First-principles data

Q: What does SG4 give for Na2ZnF4 (space group I4/mmm)?
A: The volume is 13.5 Å³/atom.

Q: What does DFT-r2SCAN give for tetragonal Au2HgSiSe4 (space group I-42m, No. 121)?
A: The formation energy is -0.16 eV/atom.

Task: estimate the r²SCAN+rVV10 result for SrYAuTe2Se (space group Cmcm) (remark: has imaginary modes).
Answer: most imaginary phonon frequency -23 cm-1, highest phonon frequency 194 cm-1 and highest longitudinal phonon frequency at gamma 194 cm-1

Q: What does r²SCAN+rVV10 and r²SCAN give for rhombohedral ordered MgTe0.5S0.5 (space group R3m, No. 160) (remark: signs depend on the cell's orientation)?
A: The piezoelectric strain coefficient (d15) is -5.8 pC/N, the piezoelectric strain coefficient (d22) is -2.7 pC/N, the piezoelectric strain coefficient (d31) is -2.2 pC/N and the piezoelectric strain coefficient (d33) is 5.6 pC/N.

Q: What does DFT-PBEsol give for L12 Ni3In?
A: The formation energy is -0.07 eV/atom.
Experiment gives Ni3In (P63/mmc) a formation enthalpy of -46.93 kJ/mol (298.15 K, experimental value quoted from Schmid).

Q: What does r²SCAN+U give for triclinic CrW3(PO4)6 (space group P1, No. 1)?
A: The elastic constant (C44) is 59.5 GPa, the elastic constant (C55) is 55.0 GPa, the elastic constant (C66) is 51.1 GPa, the elastic constant (C14) is -13.7 GPa, the elastic constant (C15) is 10.5 GPa and the elastic constant (C16) is -0.7 GPa.

Q: What does r²SCAN+rVV10 with HSE06 band edges give for Pmc21 ScAlN2(100) [wurtzite (11-20)] on P63/mmc AgCoO2(0001)?
A: The valence offset (film less substrate) is -0.88 eV and the conduction offset (film less substrate) is 0.53 eV.

Task: estimate the DFT-r2SCAN result for orthorhombic Tm3Ru2Ge3 (space group Cmcm, No. 63).
Answer: unscreened plasma energy of free electrons 2.27 eV, least unscreened plasma energy over polarisations 1.81 eV, lowest plasmon 17.27 eV, sunlight absorbed by an opaque piece 51 %, daylight through a 10 nm film 31 % and width of hyperbolic range 0.00 eV

Task: estimate the DFT-r2SCAN result for GdNi (space group Cmcm).
Answer: elastic constant (C11) 96.3 GPa, elastic constant (C12) 56.8 GPa, elastic constant (C13) 66.6 GPa, elastic constant (C22) 88.8 GPa, elastic constant (C23) 71.4 GPa and elastic constant (C33) 104 GPa

Q: What does DFT-HSE06 give for N on Sb's site in Zr2Pt2GaSb (space group I-42d)?
A: The transition level above valence band (-3/-4) is 1.34 eV and the transition level below conduction band (-3/-4) is 0.06 eV.

Task: estimate the DFT-r2SCAN result for an AuGa2 contact to AlGaAs2(001).
Answer: interface energy 0.673 J/m²

Task: estimate the DFT-r2SCAN result for orthorhombic BaZnGa2Si (space group Imm2, No. 44).
Answer: shear modulus 41.9 GPa, Young's modulus 102 GPa, Poisson ratio 0.22, density 5.74 g/cm³, hydrostatic bulk modulus 59.8 GPa and universal anisotropy index 0.26